Calculated properties

euclase (BeAlSiO$_4$(OH)) was studied in BEEF-vdW, where its lattice constant a equals 4.690 Å, its lattice constant b equals 14.507 Å, its lattice constant c equals 4.832 Å and its cell angle β equals 100.43 degrees. When BeAlSiO4(OH) (P21/c) is measured, c = 4.633 Å (euclase, monoclinic, single crystal, 300 K, P21/a setting, single-crystal XRD, on the paper's own axes).

a film of CaMg$_2$Bi$_2$(0001) (P$\bar{3}$m1) on As$_2$Te$_3$(001) (C2/m) was studied in r2SCAN+rVV10, where its work of separation equals 0.498 J/m², its shortest distance across equals 2.68 Å and its interface dipole equals -0.520 eV.

Within r²SCAN, Pd$_4$Pt$_3$Ga in C2/m, No. 12 is found to have a mean interband ε2 from 800 to 2500 nm of 62.

BaAu$_2$SnGe in P4/nmm, No. 129 was studied in r²SCAN, where its formation energy equals -0.58 eV per atom.

Within r2SCAN+rVV10, amorphous Ga$_{0.4}$Sn$_{0.4}$In$_{0.2}$O$_{1.7}$ (remark: a learned potential made the glass; this method failed its lab check; its conductivities tend to be low) is found to have a Allen-Feldman thermal conductivity at 300 K of 0.840 W/(m K) and a thermal diffusivity at 300 K of 0.332 mm²/s.

A Ho substitutional on Sr (Ho$_{\mathrm{Sr}}$) in Sr$_6$TiO$_8$ in Fm$\bar{3}$m, No. 225 (at the defect's most favorable μ limit) was studied in r2SCAN with HSE06 band edges (remark: further charges may be stable), where its formation energy with Fermi level in mid gap equals -1.19 eV.

A vacant I site (Va$_{\mathrm{I}}$) in Tc$_3$Se$_4$I in P2$_1$/c, No. 14 was studied in r2SCAN+rVV10 with HSE06 band edges, where its zero phonon line (electron capture at charge +1) equals 0.75 eV, its relaxation energy (electron capture at charge +1) equals 0.02 eV, its emission peak if radiative (electron capture at charge +1) equals 0.73 eV and its emission width at 300 K (electron capture at charge +1) equals 0.08 eV.

Within r²SCAN, Zr$_6$Ta$_3$Ir$_2$Rh in Cmmm, No. 65 (biaxial ε$_∥$ = +0.75%, (100) plane) (remark: without LO-TO splitting) is found to have a highest zone-center phonon frequency of 211 cm⁻¹.

Ge$_2$Sb$_4$STe$_7$ in Cm, No. 8 was studied in r2SCAN+rVV10, where its lattice constant a equals 7.279 Å, its lattice constant b equals 4.201 Å and its lattice constant c equals 27.56 Å.

a film of WSe$_2$(0001) (P6$_3$/mmc) on BaSiF$_6$(11$\bar{2}$0) (R$\bar{3}$m) was studied in r2SCAN+rVV10, where its work of separation equals 0.268 J/m², its shortest distance across equals 3.05 Å and its interface dipole equals 0.0613 eV.

The (11$\bar{2}$0) facet of Ga$_2$AlBAs$_4$ in R3m, No. 160 (7.7 Å thick film) was studied in r2SCAN+D4, where its surface ionization energy equals 5.31 eV.

Within r²SCAN, CuMg$_2$InS$_4$ in I$\bar{4}$2m, No. 121 is found to have a mean phonon frequency (Cu) of 103 cm-1, a mean phonon frequency (Mg) of 262 cm-1, a mean phonon frequency (In) of 125 cm-1 and a mean phonon frequency (S) of 252 cm-1.

Within r²SCAN, Sr$_2$Ca$_3$Ga$_4$ in P2$_1$/c, No. 14 is found to have an electrons per atom (filled shells, Ga 4s) of 1.5, a band centre from the Fermi level (filled shells, Ga 4s) of -5.86 eV, an electrons per atom (filled shells, Ga 4p) of 3.0 and a band centre from the Fermi level (filled shells, Ga 4p) of -1.29 eV.

Rb$_2$Ba$_6$Sb$_5$HO in I4/mcm, No. 140 was studied in r²SCAN, where its bulk modulus equals 26 GPa.

Within BEEF-vdW, Re2MoS5Te in Cm is found to have a volume of 20.6 Å³ per atom.

LaPdAgGe2 in I-4m2 was studied in r²SCAN, where its electrons per atom (filled shells, La 5d) equals 2.1, its band centre from the Fermi level (filled shells, La 5d) equals -2.39 eV, its electrons per atom (filled shells, La 4f) equals 0.2, its band centre from the Fermi level (filled shells, La 4f) equals -1.86 eV, its electrons per atom (filled shells, Pd 4d) equals 9.3 and its band centre from the Fermi level (filled shells, Pd 4d) equals -3.08 eV.

Free carriers (electrons) in Pd$_2$In$_2$O$_7$ pyrochlore was studied in HSE06 with spin–orbit coupling, where its Seebeck coefficient at 900 K (doping 1e+18 per cm³) equals -867 μV/K, its Seebeck coefficient at 900 K (doping 1e+19 per cm³) equals -668 μV/K, its Seebeck coefficient at 900 K (doping 1e+20 per cm³) equals -470 μV/K and its Seebeck coefficient at 900 K (doping 1e+21 per cm³) equals -273 μV/K.

Within r²SCAN, Ba$_2$CePtO$_6$ in Fm$\bar{3}$m, No. 225 is found to have a highest polar longitudinal frequency of 683 cm-1.

Within r²SCAN, Cs$_3$AcF$_7$ in Cm, No. 8 is found to have a net spin moment (with spin-orbit coupling) of 1.00 μB per formula unit.

Within r2SCAN with HSE06 band edges, interstitial Zn in C in Fd-3m (in the growth that favours it most) is found to have a formation energy with Fermi level at valence band top (charge +2) of 16.01 eV, a formation energy with Fermi level at valence band top (charge +1) of 17.67 eV, a formation energy with Fermi level at valence band top (charge 0) of 20.71 eV, a formation energy with Fermi level at valence band top (charge -1) of 24.37 eV and a formation energy with Fermi level at valence band top (charge -2) of 29.80 eV.

Zr$_3$NiRh$_2$ in Cmmm, No. 65 was studied in r²SCAN, where its field gradient Vzz (Ni) equals -1.71 ×10²¹ V/m², its field gradient's asymmetry (Ni) equals 0.52, its quadrupole coupling size (Ni) equals 6.71 MHz, its highest NQR line (Ni) equals 3.50 MHz, its field gradient Vzz (Rh) equals -1.62 ×10²¹ V/m² and its field gradient's asymmetry (Rh) equals 0.34.

Within r²SCAN, Y$_3$CuGeS$_7$ in P6$_3$, No. 173 is found to have a powder d of 3.90 pm/V, a largest d with pump and harmonic polarised alike of 4.69 pm/V and a Miller ratio of 0.018 pm/V.

Ca$_4$ZrN$_4$ in P$\bar{1}$, No. 2 was studied in r2SCAN+rVV10, where its density equals 3.37 g/cm³, its energy above competing phases equals 2 meV/atom and its cohesive energy equals 5.15 eV/atom.

Ti12PdAl3 in P4/mmm was studied in r²SCAN, where its formation energy equals -0.26 eV per atom.